formula, source, cell volume V [Å³]
"Cr2Se3 (R-3, hexagonal axes, 30 atoms per cell, diffraction)", measured, 584.6
"Sr3AlAs3 (Cmce, 56 atoms per cell, 200 K, diffraction)", measured, 1595
"K2Mn3P4H4O12 (R-3m, hexagonal axes, Z = 3, 293 K, diffraction)", measured, 911.1
"C2H6N5Cl (P212121, Z = 4, 233 K, diffraction)", measured, 621.8
"Ca2MgSi2O7 (akermanite (melilite type), P-421m, Z = 2)", measured, 308.2
"K2Pb2O3 (cubic, I213, Z = 4, X-ray diffraction)", measured, 596.9
"Pr2Zn17 (R-3m, hexagonal axes, 57 atoms per cell, diffraction)", measured, 944.9
"Na3Hg2 (P42/mnm, Z = 4, 193 K, diffraction)", measured, 551.5
"VAl3 (tetragonal, I4/mmm, 8 atoms per cell)", measured, 118.9
"FeC6O8N8H12 (P-1, 35 atoms per cell, 123 K, diffraction)", measured, 373
"LiH (rock-salt, Fm-3m, 8 atoms per cell)", measured, 68.57
"TaCo2 (γ, hexagonal, P63/mmc, 24 atoms per cell)", measured, 295
"CaFe2As2 (tetragonal, I4/mmm, 10 atoms per cell, 175 K)", measured, 178.5
"CeMgSn2 (I-42m, Z = 8, single crystal, single-crystal X-ray diffraction)", measured, 845.4
"Zr(HPO3)2 (α, P-3, 11 atoms per cell, powder diffraction)", measured, 141.8
"NiAs (P63/mmc, 4 atoms per cell, diffraction)", measured, 56.75
"H2C2NO (P-1, Z = 4, 300 K, diffraction)", measured, 229.7
"SiH9C3NO (P21/c, Z = 4, 293 K, diffraction)", measured, 612.4
"Nb4CoP (P4/mcc, 12 atoms per cell, diffraction)", measured, 187
"LaN (NaCl type, Fm-3m, 8 atoms per cell)", measured, 148.5
"DyFeO3 (Pnma, Z = 4, 293 K, diffraction)", measured, 226.3
"LiZnSb (P63mc, Z = 2, powder XRD)", measured, 121.5
"CoTa3S6 (ordered 2s-NbS2 superstructure, P6322, Z = 2, X-ray powder diffraction)", measured, 340.5
"BiPt (NiAs type, P63/mmc, 4 atoms per cell, powder, 298 K, X-ray diffraction)", measured, 88.52